Calculated properties

| Compound | Symmetry | expt. | Method | Result |
|---|---|---|---|---|
| Ti6N7 | #164 | - | DFT (r2SCAN) | modulus of rigidity (G) 184 GPa; E-modulus 455 GPa |
| Zr10Si7 | P-31m | - | DFT (r2SCAN) | modulus of rigidity (G) 83.5 GPa; E-modulus 207 GPa; Poisson's ratio 0.24; density ρ 5.72 g/cm³; bulk modulus of elasticity 134 GPa; A^U 0.19 |
| LaMg2Ag2In2 | #166 | - | DFT (r2SCAN) | modulus of rigidity (G) 25.1 GPa; E-modulus 65.8 GPa; Poisson's ratio 0.31; density ρ 6.38 g/cm³; bulk modulus of elasticity 56.9 GPa; A^U 3.4 |
| YMg2Ag | Cmcm | - | DFT (r2SCAN) | modulus of rigidity (G) 18.4 GPa; E-modulus 49.6 GPa; Poisson's ratio 0.35; density ρ 4.37 g/cm³; bulk modulus of elasticity 54.6 GPa; A^U 6.6 |
| Rh3B2 | #43 | - | DFT (r2SCAN) | modulus of rigidity (G) 66.1 GPa; E-modulus 182 GPa; Poisson's ratio 0.38; density ρ 9.48 g/cm³; bulk modulus of elasticity 243 GPa; A^U 3.2 |
| IrS2 | #62 | density = 8.43 g/cm³ (orthorhombic) | DFT (r2SCAN) | modulus of rigidity (G) 82.0 GPa; E-modulus 205 GPa; Poisson's ratio 0.25; density ρ 8.43 g/cm³; bulk modulus of elasticity 137 GPa; A^U 0.22 |
| YMn2H | #12 | - | DFT (r2SCAN) | modulus of rigidity (G) 45 GPa; E-modulus 106 GPa |
| Hf3Cu4Ge2 | #189 | - | DFT (r2SCAN) | modulus of rigidity (G) 81.7 GPa; E-modulus 208 GPa; Poisson's ratio 0.28; density ρ 11.2 g/cm³; bulk modulus of elasticity 154 GPa; A^U 0.36 |
| Sc4CSe3 | #65 | - | DFT (r2SCAN) | modulus of rigidity (G) 67.6 GPa; E-modulus 165 GPa; Poisson's ratio 0.22; density ρ 4.82 g/cm³; bulk modulus of elasticity 99.1 GPa; A^U 0.16 |
| LiMg4MnTi18N24 | Immm | - | DFT (r2SCAN) | modulus of rigidity (G) 192 GPa; E-modulus 460 GPa |
| MnPtSe4 | #10 | - | r2SCAN+rVV10 | modulus of rigidity (G) 20.7 GPa; E-modulus 51.4 GPa; Poisson's ratio 0.24; density ρ 7.28 g/cm³; bulk modulus of elasticity 17.6 GPa; A^U 7.2 |
| WMoC2 | P-6m2 | - | DFT (r2SCAN) | modulus of rigidity (G) 275 GPa; E-modulus 665 GPa |
| Ca2PtGa3 | #194 | - | DFT (r2SCAN) | modulus of rigidity (G) 52.8 GPa; E-modulus 130 GPa; Poisson's ratio 0.23; density ρ 7.01 g/cm³; bulk modulus of elasticity 79.5 GPa; A^U 0.08 |
| Y2In3Sn | Pmm2 | - | DFT (r2SCAN) | modulus of rigidity (G) 18.5 GPa; E-modulus 50.5 GPa; Poisson's ratio 0.36; density ρ 6.96 g/cm³; bulk modulus of elasticity 61.7 GPa; A^U 6.9 |
| Y2Pd3ZnAl4 | #115 | - | DFT (r2SCAN) | modulus of rigidity (G) 20.0 GPa; E-modulus 56.6 GPa; Poisson's ratio 0.41; density ρ 6.04 g/cm³; bulk modulus of elasticity 108 GPa; A^U 6.0 |
| Ca2TiSnSi2O10 | #2 | - | DFT (r2SCAN) | modulus of rigidity (G) 67.2 GPa; E-modulus 172 GPa; Poisson's ratio 0.28; density ρ 4.05 g/cm³; bulk modulus of elasticity 119 GPa; A^U 1.6 |
| FeOF | #10 | - | r2SCAN+U | modulus of rigidity (G) 68 GPa; E-modulus 177 GPa |
| Fe3Si | Pm-3m | Fe3Si (D0_3, Fm-3m): density = 7.25 g/cm³ (from lattice parameters); Fe3Si (Fm-3m): shear modulus = 88 GPa (experimental value quoted from Rausch and Kayser), Young's modulus = 228 GPa (experimental value quoted from Rausch and Kayser) | DFT (r2SCAN) | modulus of rigidity (G) 78.9 GPa; E-modulus 205 GPa; Poisson's ratio 0.30; density ρ 6.98 g/cm³; bulk modulus of elasticity 168 GPa; A^U 2.2 |
| RhPt8 | #139 | - | DFT (r2SCAN) | modulus of rigidity (G) 79.9 GPa; E-modulus 217 GPa; Poisson's ratio 0.36; density ρ 20.2 g/cm³; bulk modulus of elasticity 256 GPa; A^U 0.54 |
| La3Y4Ag | #123 | - | DFT (r2SCAN) | modulus of rigidity (G) 26.6 GPa; E-modulus 64.7 GPa; Poisson's ratio 0.22; density ρ 5.61 g/cm³; bulk modulus of elasticity 38.0 GPa; A^U 0.53 |
| PbSi3O8 | P3221 | - | DFT (r2SCAN) | modulus of rigidity (G) 19 GPa; E-modulus 47 GPa |
| Sc6Rh2Al | #71 | - | DFT (r2SCAN) | modulus of rigidity (G) 34.2 GPa; E-modulus 90.2 GPa; Poisson's ratio 0.32; density ρ 4.48 g/cm³; bulk modulus of elasticity 83.2 GPa; A^U 0.06 |
| MoRu3 | #44 | - | DFT (r2SCAN) | modulus of rigidity (G) 171 GPa; E-modulus 436 GPa; Poisson's ratio 0.27; density ρ 11.9 g/cm³; bulk modulus of elasticity 319 GPa; A^U 0.05 |
| Cs5PuO6 | #12 | - | DFT (r2SCAN) | modulus of rigidity (G) 16.1 GPa; E-modulus 41.7 GPa; Poisson's ratio 0.29; density ρ 5.91 g/cm³; bulk modulus of elasticity 33.3 GPa; A^U 1.1 |
| V3PtB4 | Pmmm | - | DFT (r2SCAN) | modulus of rigidity (G) 164 GPa; E-modulus 410 GPa; Poisson's ratio 0.25; density ρ 8.63 g/cm³; bulk modulus of elasticity 273 GPa; A^U 0.44 |
| Ca2NiSi2 | C2/m | - | DFT (r2SCAN) | modulus of rigidity (G) 25.9 GPa; E-modulus 68.0 GPa; Poisson's ratio 0.31; density ρ 3.22 g/cm³; bulk modulus of elasticity 57.5 GPa; A^U 4.3 |
| Zr2Pt2Ag | #127 | - | DFT (r2SCAN) | modulus of rigidity (G) 51.6 GPa; E-modulus 140 GPa; Poisson's ratio 0.35; density ρ 11.9 g/cm³; bulk modulus of elasticity 158 GPa; A^U 0.27 |
| Ba2GaTaO6 | #166 | - | DFT (r2SCAN) | modulus of rigidity (G) 69.6 GPa; E-modulus 179 GPa; Poisson's ratio 0.29; density ρ 7.47 g/cm³; bulk modulus of elasticity 140 GPa; A^U 0.34 |
| Yb2Pd3Ge5 | #72 | density = 9.23 g/cm³ (U2Co3Si5 type, 298 K, X-ray density, powder XRD Rietveld) | DFT (r2SCAN) | modulus of rigidity (G) 33.5 GPa; E-modulus 90.7 GPa; Poisson's ratio 0.35; density ρ 9.22 g/cm³; bulk modulus of elasticity 102 GPa; A^U 0.35 |
| C20H14O10Zn | #2 | - | r2SCAN+rVV10 | modulus of rigidity (G) 10.4 GPa; E-modulus 27.0 GPa; Poisson's ratio 0.30; density ρ 1.93 g/cm³; bulk modulus of elasticity 19.4 GPa; A^U 5.4 |
| Ti15VO24 | #1 | - | r2SCAN+U | modulus of rigidity (G) 74.4 GPa; E-modulus 198 GPa; Poisson's ratio 0.33; density ρ 4.44 g/cm³; bulk modulus of elasticity 193 GPa; A^U 0.20 |
| chalcopyrite BeGeN2 | - | - | r2SCAN+U | modulus of rigidity (G) 155 GPa; E-modulus 373 GPa |